DFT results

Formula & Symmetry & System & Method & Remark & Highest optical phonon frequency at Γ [cm⁻¹] & experimental value \\
\hline
ThSi2-type YSi$_2$ & I4$_1$/amd & +1.5% (001) biaxial strain, out-of-plane dimension fixed & HISS & without LO-TO splitting & 428 & - \\
AuPt2CoGe2 & P-6m2 & - & MACE-MPA-0 (machine-learned potential) & without LO-TO splitting & 211 & - \\
orthorhombic Bi$_2$OSe$_2$ & Cmc2$_1$ & - & DFT-r2SCAN & without LO-TO splitting & 474 & - \\
orthorhombic Zn$_2$Au$_3$CdMg$_2$ & Immm & - & DFT-PBEsol & without LO-TO splitting & 244 & - \\
CsKLi2ZrSe4 & P2 & - & DFT-r2SCAN & without LO-TO splitting & 406 & - \\
NiRu3Cu8 & P-3m1 & on the lattice of Co3NiCu8 & DFT-HSE06 & without LO-TO splitting & 256 & - \\
CuGeP2 & I-42d & +1% biaxial strain in the (001) plane & PET-OMat-S (machine-learned potential) & without LO-TO splitting & 342 & - \\
KNaCa2I2Br4 & Amm2 & - & DFT-PBEsol & without LO-TO splitting & 219 & - \\
rhombohedral PtZnSr$_2$O$_6$ & R$\bar{3}$ & - & DFT-r2SCAN & without LO-TO splitting & 692 & - \\
L12 Pt$_3$Cr & Pm$\bar{3}$m & - & AM05 & without LO-TO splitting & 209 & - \\
hexagonal Zr$_2$S & P6$_3$/mmc & uniaxial [0001] strain of +0.75% & HSEsol & without LO-TO splitting & 336 & - \\
Sn3GeO8 & Immm & - & DFT-r2SCAN & without LO-TO splitting & 801 & - \\
orthorhombic Cs$_2$P$_3$ & Fmmm & - & HSEsol & without LO-TO splitting & 545 & highest zone-centre phonon = 507 cm⁻¹ (Raman and IR spectra) \\
CsCl-type PdMg & Pm$\bar{3}$m & - & DFT-r2SCAN & without LO-TO splitting & 243 & - \\
In3Al2N3As2 & R3m & - & DFT-PBEsol & without LO-TO splitting & 643 & - \\
tetragonal NiSc$_2$La & P4/mmm & - & SevenNet-l3i5 (machine-learned potential) & without LO-TO splitting & 194 & - \\
tetragonal SnCuNb$_4$ & I422 & lattice parameters set to Nb$_4$CuGa values & DFT-PBEsol & without LO-TO splitting & 335 & - \\
triclinic CuMg$_2$As$_2$O$_8$ & P$\bar{1}$ & - & SevenNet-l3i5 (machine-learned potential) & without LO-TO splitting & 846 & - \\
trigonal Ti$_4$STe$_7$ & P3m1 & lattice parameters set to Mo$_4$STe$_7$ values & r2SCAN+rVV10 & without LO-TO splitting & 375 & - \\
rhombohedral B$_5$P$_3$AsSb & R3m & - & DFT-r2SCAN & without LO-TO splitting & 794 & - \\
Cu2Ga2Se3S & C2 & at 3 GPa & DFT-PBEsol & without LO-TO splitting & 343 & - \\
BaSrSb2O4Cl2 & Amm2 & - & MACE-MPA-0+D3(BJ) (machine-learned potential) & without LO-TO splitting & 590 & - \\
orthorhombic NbTaGa$_2$O$_8$ & Cmmm & - & SevenNet-l3i5 (machine-learned potential) & without LO-TO splitting & 764 & - \\
monoclinic HfIn$_2$Cl$_2$Br$_4$ & C2/m & - & PET-OMAD-S (machine-learned potential) & without LO-TO splitting & 294 & - \\
monoclinic SiO$_2$ & P2$_1$/c & ε$_{biax}$ = -2.4% in the (001) plane & DFT-r2SCAN & without LO-TO splitting & 1212 & unstrained SiO2 (rutile (stishovite), P42/mnm): highest zone-centre phonon = 967 cm⁻¹ (Raman scattering) \\
BaSi4O9 & P-6c2 & - & DFT-r2SCAN & without LO-TO splitting & 1177 & - \\
rhombohedral Au$_4$LiY & R3m & - & PET-MAD-S 1.6 (machine-learned potential) & without LO-TO splitting & 448 & - \\
rhombohedral Pb$_2$CdAs$_2$ & R$\bar{3}$m & lattice parameters set to CdSn$_2$As$_2$ values & r2SCAN+rVV10 & without LO-TO splitting & 182 & - \\
orthorhombic SnScAgS$_3$ & Cmcm & - & DFT-r2SCAN & has imaginary modes; without LO-TO splitting & 341 & - \\
cubic Mo$_4$AlS$_8$ & F$\bar{4}$3m & - & DFT-r2SCAN & without LO-TO splitting & 469 & - \\
Ba3Bi2FeO9 & P-3m1 & - & r2SCAN+U & without LO-TO splitting & 588 & - \\
clinopyroxene ZnSiO3 & C2/c & - & DFT-r2SCAN & without LO-TO splitting & 1067 & - \\